[r2SCAN] Ti0.062Al0.938N in #186, random-alloy phase: mixing energy = 52.9 meV/atom, interaction parameter = 1.804 eV per shared site, net spin moment = 0.03 μB/atom, density = 3.33 g/cm³, volume above Vegard's law = 0.7 %
[Boltzmann equation in r2SCAN+U] tetragonal Ba2CuScO4 in #123: share of the lattice thermal conductivity that is tunnelling between modes at 300 K by the Boltzmann equation in r2SCAN+U = 6.73 %, ratio of the best direction's lattice thermal conductivity to the worst's at 300 K by the Boltzmann equation in r2SCAN+U = 1.28, lattice thermal conductivity in its worst direction at 300 K by the Boltzmann equation in r2SCAN+U = 3.40 W/(m K), mean width of the phonons, as a share of their frequency, at 300 K by the Boltzmann equation in r2SCAN+U = 3.93 %, mean lattice thermal conductivity at 300 K by the Boltzmann equation in r2SCAN+U = 4.03 W/(m K)
[r2SCAN+rVV10 with HSE06 band edges] La2O3 (0001) [P-3m1]/KCuO2 (010) [Cmcm]: valence offset (film less substrate) = -0.0164 eV, conduction offset (film less substrate) = 2.31 eV
[r2SCAN + spin-orbit coupling] tetragonal MoNi14Ga in #123: spin magnetisation = 0.42 T
[r2SCAN] orthorhombic ScHfZr4 in #71: reflectance (450 nm) = 58 %, reflectance (550 nm) = 54 %, reflectance (633 nm) = 53 %, reflectance (650 nm) = 53 %
[r2SCAN] monoclinic PbTeO4 in #15: theoretical least direct gap = 2.50 eV, theoretical band gap with spin-orbit coupling = 2.38 eV
[r2SCAN] langasite-type Ca3Ga3TaSi2O14: volume = 12.3 Å³ per atom [experimental value: volume = 12.34 Å³/atom (293 K, diffraction)]
[r2SCAN] Ti6BN3 in P21/m: colour CIELAB (L*) = 75, colour CIELAB (a*) = 1, colour CIELAB (b*) = 0.00, colour CIELAB (C*) = 1